Q: What does r2SCAN meta-GGA give for NiAs-type PtSb (space group No. 194)?
A: The rms thermal displacement of Pt atoms parallel to c at 298 K is 0.079 Å, the rms thermal displacement of Pt atoms normal to the c axis at 298 K is 0.112 Å, the rms thermal displacement of Sb atoms parallel to c at 298 K is 0.097 Å and the rms thermal displacement of Sb atoms normal to the c axis at 298 K is 0.085 Å.

Q: What does rev-vdW-DF2 give for S (space group R-3m) (at 1.5 GPa)?
A: The density of electronic states g(E) within roughly 0.2 eV on either side of the Fermi level is 0.314 states/eV per atom and the average vF is 8.509 10⁵ m/s.

Q: What does r2SCAN meta-GGA give for H6O2KAlF6 (space group No. 205)?
A: The highest phonon frequency ω_max is 2863 cm-1, the phonon band centre is 814 cm-1, the Debye temp. (from avg. phonon frequency) is 1561 K, the max. phononic bandgap width is 898 cm-1, the phonon zero-point energy EZP is 151.4 meV atom⁻¹ and the mass-specific isochoric heat capacity at 298 K is 1.03 kJ/(kg K).

Task: estimate the r2SCAN meta-GGA result for Li2PtGa (space group F-43m) (remark: metallic, and in good metals electrons carry most of the heat).
Answer: electronic thermal conductivity from the Wiedemann–Franz law at 300 K 84 W/(m K), bulk modulus divided by modulus of rigidity 2.58, longitudinal sound velocity 4.05 km/s, transverse sound velocity 2.05 km/s, average sound velocity 2.30 km/s, Debye temp. 287 K and minimum lattice thermal conductivity 0.80 W/(m K)

Q: What does r2SCAN with HSE06 band edges give for a F_O center in MoTmO4F (space group No. 12) (site 4i at 0.26 0 0.45, in the growth that favours it most) (remark: further charges may be stable)?
A: The defect formation energy E^f for a mid-gap Fermi level is 0.55 eV.

Task: estimate the r2SCAN+rVV10 result for AlY2Te (space group No. 63).
Answer: plasma energy 2.72 eV, root-mean-square Fermi velocity 3.50 ×10⁵ m/s, ρ·λ 25.6 ×10⁻¹⁶ Ω m², lowest plasma frequency ωp 2.21 eV, maximum plasma frequency 3.41 eV and product of resistivity and electron mean free path along the most favourable axis 17.0 ×10⁻¹⁶ Ω m²

Task: estimate the HSE06 hybrid DFT result for InZn3AgS5 (space group No. 1).
Answer: calculated minimum direct band gap 2.41 eV and calculated Eg^SOC 2.41 eV

Task: estimate the r2SCAN+U+rVV10 result for MnTl4Cl6 (space group No. 128).
Answer: electric field gradient (EFG) Vzz at thallium nuclei 5.32 ×10²¹ V/m², (Vxx − Vyy)/Vzz at the Tl site 0.93, electric field gradient (EFG) Vzz at manganese nuclei -3.05 ×10²¹ V/m², (Vxx − Vyy)/Vzz at the Mn site 0.00, abs(CQ) for Mn 24.3 MHz and frequency of the uppermost Mn NQR line 7.30 MHz

Q: What does r2SCAN+D3(BJ) give for C10H6Cl2N2S2 (space group P-1)?
A: The calculated VBM–CBM gap is 2.57 eV.

Q: What does r2SCAN meta-GGA give for Li2AgPuCl6 (space group R3)?
A: The magnetic polarization J is 0.25 T.

Task: estimate the r2SCAN meta-GGA result for Na4AgBr5 (space group R-3m).
Answer: r2SCAN band gap without spin-orbit coupling 3.32 eV

Q: What does r2SCAN+rVV10 give for C9H15F3O3 (space group P63)?
A: The mh* (∥ c) is 3.4 m₀.

Task: estimate the r2SCAN meta-GGA result for AgTbSe2 (space group No. 109).
Answer: density 7.09 g/cm3
Experiment gives AgTbSe2 (tetragonal, AgYbS2 type, I41md) a density of 7.17 g/cm³ (X-ray).

Q: What does r2SCAN+rVV10 give for AgLaRaTe3 (space group No. 63)?
A: The electric field gradient (EFG) Vzz at silver nuclei is -1.89 ×10²¹ V/m², the (Vxx − Vyy)/Vzz at the Ag site is 0.51, the electric field gradient (EFG) Vzz at radium nuclei is -4.87 ×10²¹ V/m², the (Vxx − Vyy)/Vzz at the Ra site is 0.03, the electric field gradient (EFG) Vzz at lanthanum nuclei is 2.20 ×10²¹ V/m² and the (Vxx − Vyy)/Vzz at the La site is 0.52.

Q: What does r2SCAN shifted to the HSE06 gap give for AcCO (space group No. 12)?
A: The static index of refraction (electronic only) is 1.99, the ε_inf is 3.98, the refractive index at 589 nm is 2.04, the optical anisotropy Δn in the long-wavelength limit is 0.156, the 589 nm birefringence is 0.174 and the Abbe coefficient is 33.

Task: estimate the DD-r2SCANH result for Mg2Be2Se3S (space group No. 8).
Answer: calculated VBM–CBM gap 4.35 eV

Q: What does r2SCAN meta-GGA give for Sc4AuCBi (space group No. 63)?
A: The R at λ = 450 nm is 41 %, the R at λ = 550 nm is 45 %, the R at λ = 633 nm is 41 % and the R at λ = 650 nm is 40 %.

Task: estimate the r2SCAN meta-GGA result for NiZrAs (space group No. 187).
Answer: calculated VBM–CBM gap 0.00 eV

Q: What does optB88-vdW give for Ag3PO4 (space group P-43n)?
A: The atomic volume is 13.9 Å3/atom.
When it is measured, the volume is 13.68 Å³/atom (diffraction).

Q: What does r2SCAN meta-GGA give for Ni16OS15 (space group No. 187)?
A: The formation energy is -0.49 eV atom⁻¹.

Task: estimate the r2SCAN meta-GGA result for SnMgBr6 (space group No. 148) (-3% biaxial strain in the (0001) plane).
Answer: strain component in the direction normal to (0001) 1.977 %

Task: estimate the r2SCAN meta-GGA result for Cu3HfSc2 (space group No. 65).
Answer: density of electronic states at εF 0.76 per eV per atom

Task: estimate the TPSS result for In2Al3As4Sb (space group R3m).
Answer: calculated VBM–CBM gap 0.49 eV

Task: estimate the r2SCAN meta-GGA result for cesium tetrafluoroarsenate(III) (space group No. 4).
Answer: atomic volume 20.9 Å3/atom
Experimentally, CsAsF4 (P21) has a volume of 21.10 Å³/atom (diffraction).

Task: estimate the HSE06 hybrid DFT result for O_i-Ti_Ga in β-gallium oxide.
Answer: metastable donor level (+/0) above Ev 2.69 eV, metastable donor level (+/0) below Ec 1.49 eV, metastable acceptor level (0/−) above Ev 2.19 eV and metastable acceptor level (0/−) below Ec 1.99 eV

Q: What does r2SCAN with HSE06 band edges give for a N_i center in Zr3O3N2 (space group No. 8) (remark: further charges may be stable)?
A: The transition level (−/3−) above Ev is 2.50 eV and the transition level (−/3−) below Ec is 1.38 eV.

Q: What does r2SCAN meta-GGA give for ZnBiO2F (space group No. 99)?
A: The Zn–F nearest-neighbor distance is 1.94 Å, the Zn–O nearest-neighbor distance is 2.04 Å and the Bi–O nearest-neighbor distance is 2.23 Å.

Q: What does r2SCAN meta-GGA give for IrSrGe2 (space group No. 63)?
A: The electric field gradient (EFG) Vzz at strontium nuclei is 2.20 ×10²¹ V/m², the (Vxx − Vyy)/Vzz at the Sr site is 0.12, the abs(CQ) for Sr is 16.2 MHz and the frequency of the uppermost Sr NQR line is 2.70 MHz.

Q: What does r2SCAN+rVV10 with HSE06 band edges give for a N_Te center in SiAsTe3 (space group No. 148) (in the growth that favours it most)?
A: The energy of formation for net charge 0 with the electron chemical potential at the VBM is 3.42 eV and the energy of formation for net charge -1 with the electron chemical potential at the VBM is 3.43 eV.

Q: What does r2SCAN meta-GGA give for InPt3Y2Si4 (space group No. 115)?
A: The per-atom electron population of the occupied In(5p) states is 2.2, the centroid of the occupied In 5p PDOS (EF = 0) is -5.01 eV, the per-atom electron population of the occupied Si(3p) states is 2.9 and the centroid of the occupied Si 3p PDOS (EF = 0) is -4.31 eV.

Q: What does r2SCAN+rVV10 give for sodium octahydrotriborate (space group No. 59)?
A: The E_hull is 62 meV atom⁻¹, the atomization energy per atom is 3.43 eV atom⁻¹ and the density is 1.04 g/cm3.

Task: estimate the r2SCAN meta-GGA result for CuAgAl2 (space group Cmcm).
Answer: C11 152 GPa, C12 74.3 GPa, C13 112 GPa, C22 116 GPa, C23 93.3 GPa and C33 157 GPa